First-principles data

PdZr3O (Cmcm); DFT-r2SCAN; Zr 4d contribution to N(E_F) in states per eV per Zr atom: 0.68; Pd 4d contribution to N(E_F) in states per eV per Pd atom: 0.19; O 2p contribution to N(E_F) in states per eV per O atom: 0.036
Pd5NiTe (P4/mmm), double counting: fixed, bands: pbesol, kelvin: 600; PBEsol+DMFT at 600 K with a fixed double counting, paramagnetic; gap in the paramagnetic DMFT spectral function: 0.0 eV; largest PM-state long-lived site magnetic moment along one axis calculated with DMFT: 0.81 Bohr magnetons; largest instantaneous local magnetic moment along one axis from DMFT: 1.06 Bohr magnetons
TaTi4C3N2(001) slab (I4/mmm), slab: large; DFT-r2SCAN; DFT-r2SCAN adsorption energy of atomic hydrogen: 0.44 eV
Al2RhMo5 (P-4m2); SevenNet-0 (machine-learned potential); C44: 49.64 GPa; Poisson's ratio ν_H in the Hill approximation: 0.355; polycrystalline longitudinal sound velocity: 6.242 km s⁻¹; transverse wave speed c_T in a polycrystalline solid: 2.956 km s⁻¹; θ_D from elastic constants: 399.2 K
CeRh (Cmcm); DFT-r2SCAN; μ_0M_s: 0.084 T; spin polarization at E_F: 47 %
orthorhombic potassium sulfocyanate; r2SCAN+rVV10; crystal density: 2.00 g/cc; E_compound − E_competing phases: 30 meV atom⁻¹; cohesive energy: 4.67 eV/atom; vs observed: density 1.886 g/cm³ (orthorhombic, 287 K)
Ga2In4La3 (C2/m); DFT-r2SCAN; stiffness matrix element C44: 36.6 GPa; stiffness matrix element C55: 32.2 GPa; stiffness matrix element C66: 55.2 GPa; stiffness matrix element C15: -10.9 GPa; stiffness matrix element C25: -3.3 GPa; stiffness matrix element C35: -16.2 GPa
LaGaOS2 (Pbcm); MACE-MPA-0 (machine-learned potential); enthalpy of formation: -1.96 eV/atom
half-Heusler SnPdTi (F-43m); DFT-r2SCAN; rigidity modulus: 53 GPa; Young's modulus: 141 GPa
IrNbZr2 (P4/mmm), recoil-free γ-ray resonance absorption by iridium-193; DFT-r2SCAN; Ir isomer shift δ (vs. Ir metal): 1.35 mm/s
LaTi0.25Cr0.75O3 (Pnma), random substitutional alloy; r2SCAN+U; enthalpy of formation: -3.29 eV/atom
orthorhombic molybdenum digermanide(102) slab; DFT-r2SCAN; surface energy σ: 1.62 J m-2
Al5NiCoTa (Pmm2); optPBE-vdW; enthalpy of formation: -0.34 eV/atom
GaHgSeCl (P3m1); r2SCAN+rVV10; mean net atomic charge of Hg from Bader analysis: 0.03 e; mean net atomic charge of Ga from Bader analysis: 1.23 e; mean net atomic charge of Se from Bader analysis: -0.70 e; mean net atomic charge of Cl from Bader analysis: -0.56 e
Zn3Ag2Ca2 (C2/m); DFT-r2SCAN; Bader volume averaged over Ca sites: 14.7 Å^3; Bader volume averaged over Ag sites: 26.5 Å^3; Bader volume averaged over Zn sites: 20.6 Å^3
Pt6MgSc (P4/mmm); DFT-r2SCAN; plasma frequency: 5.37 eV; rms electron group velocity at E_F: 4.47 ×10⁵ m/s; resistivity–mean free path product (ρλ): 8.40 ×10⁻¹⁶ Ω m²; lowest free-carrier plasma energy: 5.00 eV; largest principal plasma frequency: 5.55 eV; product of bulk resistivity and mean free path (ρ_0λ) along the optimal axis: 7.99 ×10⁻¹⁶ Ω m²
monoclinic As2Se3 (P21/c), interstitial Ni, in the growth that favours it most; r2SCAN+rVV10 with HSE06 band edges (remark: further charges may be stable); energy of formation for net charge +3 with the electron chemical potential at the VBM: 0.01 eV; energy of formation for net charge +2 with the electron chemical potential at the VBM: -0.24 eV; energy of formation for net charge +1 with the electron chemical potential at the VBM: 0.25 eV; energy of formation for net charge 0 with the electron chemical potential at the VBM: 0.99 eV
C6H18Cl4N2Pd (P-1); r2SCAN+rVV10; DOS effective mass m_d* of the conduction band: 6.8 m0; electron effective density of states (Nc) at room temperature: 4.5e+20 per cm³; CB1–CB2 separation: 0.00 eV; effective hole mass: 2.0 m0; density of states effective mass of holes: 6.1 m0; 300 K effective density of valence-band states N_V: 3.8e+20 per cm³
HgAu2SiSe4 (Pmn2_1); DFT-r2SCAN; enthalpy of formation: -0.20 eV/atom
C2H10Cl4CuN2 (P2_1/c); r2SCAN+rVV10; Bader volume averaged over N sites: 12.4 Å^3; Bader volume averaged over H sites: 4.0 Å^3; Bader volume averaged over Cu sites: 10.8 Å^3; Bader volume averaged over C sites: 8.4 Å^3; Bader volume averaged over Cl sites: 28.4 Å^3
Ga6Te3SeS2 (Cm), sheet, 1 layer; rVV10; cleavage energy E_cl: 0.30 J m-2
C6H8N2O (P21/c); r2SCAN+rVV10; 2p orbital population per C atom (occupied states): 2.7; DOS-weighted average of E − E_VBM over occupied C 2p states: -5.08 eV; 1s orbital population per H atom (occupied states): 0.6; DOS-weighted average of E − E_VBM over occupied H 1s states: -6.06 eV; 2p orbital population per O atom (occupied states): 4.7; DOS-weighted average of E − E_VBM over occupied O 2p states: -4.05 eV
Zr2AlN (P63/mmc); r2SCAN with the coupling to phonons; r2SCAN Sommerfeld coefficient: 4.85 mJ/(mol K²)
PtCo4Ti (F-43m); DFT-r2SCAN; interband contribution to ε_2 at 0.5 eV: 85; interband contribution to ε_2 at 0.75 eV: 67; interband contribution to ε_2 at 1 eV: 66; interband contribution to ε_2 at 1.25 eV: 48; interband contribution to ε_2 at 1.5 eV: 35; interband contribution to ε_2 at 2 eV: 22
Ga3PtNb2 (P6_3/mmc); DFT-r2SCAN; enthalpy of formation: -0.57 eV/atom
SrRhBi2 (Cmcm); r2SCAN+rVV10; Sr 4d contribution to N(E_F) in states per eV per Sr atom: 0.21; Rh 4d contribution to N(E_F) in states per eV per Rh atom: 0.55; Bi 6s contribution to N(E_F) in states per eV per Bi atom: 0.040; Bi 6p contribution to N(E_F) in states per eV per Bi atom: 0.32
Mg6Y3Ca (P2_1/m); DFT-r2SCAN; μ_0M_s: 0.031 T; spin polarization at E_F: 3 %
AlHf2B6 (P6/mmm); DFT-r2SCAN; interband contribution to ε_2 at 0.5 eV: 7.7; interband contribution to ε_2 at 0.75 eV: 10; interband contribution to ε_2 at 1 eV: 16; interband contribution to ε_2 at 1.25 eV: 16; interband contribution to ε_2 at 1.5 eV: 18; interband contribution to ε_2 at 2 eV: 18
Pt2Pr3 (R-3); DFT-r2SCAN; Pr–Pt nearest-neighbor distance: 2.98 Å
Sn5Sr4Si2 (P2/m); DFT-r2SCAN; smallest silicon–silicon separation d_min: 2.36 Å; Sn–Si nearest-neighbor distance: 2.66 Å; smallest tin–tin separation d_min: 2.94 Å; Sr–Si nearest-neighbor distance: 3.43 Å
PtMnTi2C (P4/mmm); DFT-r2SCAN; unscreened Drude plasma energy: 3.37 eV; minimum Drude plasma frequency over polarization directions: 1.67 eV; first (lowest) plasmon energy: 11.14 eV; α_s (opaque sample): 47 %; visible transmittance T_vis at a film thickness of 10 nm: 24 %; bandwidth of hyperbolic dispersion: 0.03 eV
scheelite-type barium tungsten oxide; DFT-r2SCAN; linear pressure coefficient of E_g: -4.3 meV/GPa; computed V(dE_g/dV): 0.27 eV; computed change in the smallest direct energy gap per unit volumetric strain: -0.21 eV; bulk modulus (K): 62.8 GPa; vs observed: pressure slope of the gap 8.9 meV/GPa (scheelite, direct gap), bulk modulus 57 GPa (scheelite, powder x-ray diffraction under pressure)